Computed values

Q: What does EAM (force field) give for WMo2Pt (P4/mmm)?
A: The Voigt–Reuss–Hill shear modulus is 32.00 GPa, the Young's modulus (Voigt–Reuss–Hill average) is 89.56 GPa, the C11 is 174.8 GPa, the C12 is 137.5 GPa, the C13 is 138.8 GPa and the C33 is 157.0 GPa.

Task: estimate the DFT (r2SCAN) result for alpha-Hf.
Answer: DOS within ~0.2 eV of E_F 0.666 states/eV per atom, direction-averaged Drude plasma frequency 4.283 eV, ab-plane unscreened plasma frequency 4.225 eV, Drude plasma energy ħω_p along the c axis 4.397 eV, orientation-averaged ρλ product 14.08 10⁻¹⁶ Ω m² and basal-plane ρλ 15.08 10⁻¹⁶ Ω m²

Q: What does DFT (r2SCAN) give for Ba2TiReO6 (Fm-3m)?
A: The largest atomic magnetic moment is 1.18 Bohr magnetons, the magnetization is 0.00 T and the min(E_non-FM) − E_FM is -182.7 meV per magnetic atom.

Task: estimate the r2SCAN+U result for Sr2CoTaO6 (Fm-3m).
Answer: shear modulus of elasticity 121 GPa and E 300 GPa

Task: estimate the DD-r2SCANH result for Sc2S3 (C2/m).
Answer: computed E_g 2.2 eV
In experiments on Sc2S3 (Fddd), the band gap is 2.78 eV.

Task: estimate the EAM (force field) result for AlCuPt (P3m1, no. 156) (remark: doubtful: it relaxed to a cell whose proportions differ from the given one's by over 8%).
Answer: V/N 14 Å³ per atom

Q: What does DFT (LDA) give for NaCl-type RbI?
A: The V/N is 45 Å³ per atom.
Experiment gives it a volume of 49.21 Å³/atom (diffraction).

Task: estimate the r2SCAN+rVV10 with independent particles and r2SCAN+rVV10's gap, where absorption reaches 1 per μm result for SnMgNa5Sb (P-6m2, no. 187).
Answer: photon energy at which the absorption coefficient reaches 1 μm⁻¹ 0.71 eV